First-principles data

According to DFT (r2SCAN), N2ScZr in R-3m, rhombohedral has a theoretical density of 5.82 g/cm³, a formation energy with respect to competing phases of 11 meV per atom, a cohesive energy of the solid of 6.92 eV per atom and a N(EF) of 0.24 per eV per atom. According to DFT (r2SCAN), Gd2O2OsP2Ru in P-4m2, tetragonal has a Fermi-level density of states of 0.23 per eV per atom. According to r2SCAN+rVV10, a cubic Rh (100)/trigonal BaMg2As2 (0001) junction, lattice match 2 has a shortest interatomic distance across the interface of 2.41 Å and an interfacial dipole shift of 2.40 eV. According to r2SCAN+rVV10, Al2As4Ba2Ca in C2/m, monoclinic has an electron effective mass for density of states calculations of 0.46 m_e, an effective density of states in the conduction band at 300 K of 7.8e+18 per cm³, an energy separation between the two lowest conduction bands of 0.97 eV, a valence-band hole effective mass of 0.75 m_e, a hole density-of-states effective mass of 1.6 m_e and an effective valence band density of states (300 K) of 4.9e+19 per cm³. At the hybrid DFT (HSE06) level, Li2Nb4O11 in C2/m shows a high-frequency dielectric constant of 3.71, a refr. index of 1.93, a refractive index anisotropy (Δn) of 0.172, a reflectance R (hν < Eg) of 0.100 and an αel of 25.2 Å³ per formula unit. At the r2SCAN+rVV10 level, Fr2LiSe4Ta in Fddd, orthorhombic shows an electric field gradient (EFG) Vzz at francium nuclei of 14.9 ×10²¹ V/m², an EFG asymmetry parameter η at the Fr site of 0.88, an electric field gradient (EFG) Vzz at lithium nuclei of -0.048 ×10²¹ V/m², an EFG asymmetry parameter η at the Li site of 0.35, a magnitude of CQ(Li) of 0.046 MHz and a Li NQR frequency ν_NQR (highest line) of 0.023 MHz. At the DFT (r2SCAN) level, TiGaAl2 in P4/mmm shows an elastic modulus c11 of 195 GPa, an elastic modulus c12 of 91.8 GPa, an elastic modulus c13 of 64.5 GPa, an elastic modulus c33 of 209 GPa, an elastic modulus c44 of 71.0 GPa and an elastic modulus c66 of 77.5 GPa. At the r2SCAN+U level, Ba2CaF12Ni3 in R-3m, rhombohedral shows a hole effective mass mh* in the (001) plane of 2.2 m_e and a m*h,∥c of 23 m_e. At the r2SCAN+U level, AcCeK2O4 in P2/m, monoclinic shows an electric field gradient (EFG) Vzz at actinium nuclei of 47.0 ×10²¹ V/m² and an EFG asymmetry parameter η at the Ac site of 0.31. At the DFT (r2SCAN) level, GeNi2Y in Pnma, orthorhombic shows an absorptive part of the interband relative permittivity at 0.5 eV of 41, an absorptive part of the interband relative permittivity at 0.75 eV of 35, an absorptive part of the interband relative permittivity at 1 eV of 29, an absorptive part of the interband relative permittivity at 1.25 eV of 34, an absorptive part of the interband relative permittivity at 1.5 eV of 32 and an absorptive part of the interband relative permittivity at 2 eV of 22. At the r2SCAN+rVV10 level, P63/mmc Zr(10-10) on Pnma YCrO3(110) shows a shortest interatomic distance across the interface of 2.08 Å and an interfacial dipole shift of 0.31 eV. At the DFT (r2SCAN) level, Al2HfN3 in P3m1, trigonal shows a theoretical density of 6.96 g/cm³, a formation energy with respect to competing phases of 24 meV per atom, a cohesive energy of the solid of 6.35 eV per atom and a N(EF) of 0.06 per eV per atom. At the r2SCAN+rVV10 with HSE06 band edges level, a fluorine atom occupying a tellurium lattice site (FTe) in OTeZr in P4/nmm, tetragonal (Δμ at the growth limit of lowest defect ΔHf) (remark: further charges may be stable) shows a defect formation energy at mid-gap of 0.69 eV. At the r2SCAN+rVV10 level, Br6GdSb in C2, monoclinic shows an energy above the convex hull of 23 meV per atom, a cohesive energy of the solid of 3.36 eV per atom, a theoretical density of 4.57 g/cm³ and a SOC-corrected formation energy of -1.360 eV per atom. According to r2SCAN, for the best-conducting or the mean polarisation, Mg3N20ScTi15 in R3m, rhombohedral (remark: above a zero of ε1 at 1.73 eV that is too damped to count) has an energy of the first plasmon for the polarisation of highest conductivity or averaged over polarisations of 12.36 eV. According to r2SCAN+U, AcMn2O6Tl in Imm2, orthorhombic has an electric field gradient (EFG) Vzz at actinium nuclei of -20.7 ×10²¹ V/m² and an EFG asymmetry parameter η at the Ac site of 0.46. At the PET-MAD-S 1.6+D3(BJ) (machine-learned potential) level, Au2Ga2Se3Te in C2, monoclinic shows a wavenumber of the lowest-lying optical phonon at the Brillouin zone centre (negative if imaginary) of -26.41 cm-1. According to rVV10, 6R-TaSe2 in R3m has a mean density of states in a window of roughly ±0.2 eV centred on EF of 0.665 states/eV per atom. According to DFT (r2SCAN), Co3Ge2Sn in P6/mmm, hexagonal has a TCR at 300 K of 0.36 % per K, a 77 K resistivity of 1.4 uOhm cm, a ρ_wire (8 nm, 300 K, best of three axes) of 5.3 uOhm cm, a current-weighted MFP at 300 K of 12 nm, a Drude relaxation time at 300 K of 21 fs and an electronic thermal conductivity from the Wiedemann–Franz law at 300 K of 82 W/(m·K). According to hybrid DFT (HSE06), CCoPdY2 in P4/mmm, tetragonal has a wavenumber of the lowest-lying optical phonon at the Brillouin zone centre (negative if imaginary) of 39.81 cm-1. When Cu3Pt (Pm-3m) is measured, the formation enthalpy is -0.112 eV per atom. According to PET-MAD-S 1.6 (machine-learned potential), Cu3Pt in Cmmm, orthorhombic has a formation energy per atom of -0.1 eV per atom. According to DFT (r2SCAN), Al3Au2Hf3Ni in P-62m, hexagonal has a Fermi-level density of states of 0.33 per eV per atom. As measured, CdCr2S4 (Fd-3m) has an ordered moment of 3 μB (normal cubic spinel, single crystal, for Cr, 2 K, SQUID magnetometry). At the HSE06+D3 level, spinel CdCr2S4 in Fd-3m (remark: D3 may have made this false) shows a spin moment of chromium of 2.83 μ_B. According to DFT (PBEsol), NiSn2Ti5 in I4/mcm, tetragonal has a theoretical density of 6.59 g/cm³, a formation energy with respect to competing phases of 21 meV per atom and a N(EF) of 1.32 per eV per atom. According to an estimate of Ce³⁺'s light (r2SCAN+U ΔSCF and a learned potential's force constants), AlLiN2Sr in P2_1/c, monoclinic has a predicted Stokes shift ΔS of the Ce³⁺ activator of 0.30 eV and an est. emission FWHM per band (Ce³⁺ doublet, 300 K) of 227 meV. At the LAK level, RhTaZr2 in P4/mmm, tetragonal shows a volume of 20 A^3/atom. According to DFT (r2SCAN), Al2AuCaZn in Imm2, orthorhombic has a NN Au–Al separation of 2.50 Å, a NN Zn–Al separation of 2.58 Å and a NN Ca–Au separation of 3.21 Å. At the DFT (r2SCAN) level, Ca5O12SSi2 in Pnma, orthorhombic shows a hole effective mass along the a axis of 5.5 m_e, a hole effective mass along [010] of 10 m_e and a m*h,∥c of 14 m_e. At the DFT (r2SCAN) level, a (100)-oriented C4MoNb2Ti surface in I-4m2, tetragonal (8.8 Å slab) shows a mean density of states in a window of roughly ±0.2 eV centred on EF of 0.451 states/eV per atom. At the DFT (r2SCAN) level, CaO4Ru in Pbcn, orthorhombic (300 K) shows a median mean free path Λ of thermal energy carriers of 7.7 nm, a median velocity of the phonons responsible for heat conduction of 2.2 km/s and a τ_median of heat-conducting phonons of 3.6 ps. At the r2SCAN+D3(BJ) level, a free-standing 2D crystal of ordered Zr0.25Ti0.75Se2 in R-3m, rhombohedral (number of layers: 1) shows a mean density of states in a window of roughly ±0.2 eV centred on EF of 0.154 states/eV per atom. According to r2SCAN+rVV10, Ba2GeS4 in P2_1/m, monoclinic has an electron effective mass for density of states calculations of 1.3 m_e, an effective density of states in the conduction band at 300 K of 3.9e+19 per cm³, an energy separation between the two lowest conduction bands of 0.18 eV, a valence-band hole effective mass of 0.76 m_e, a hole density-of-states effective mass of 1.8 m_e and an effective valence band density of states (300 K) of 6.2e+19 per cm³.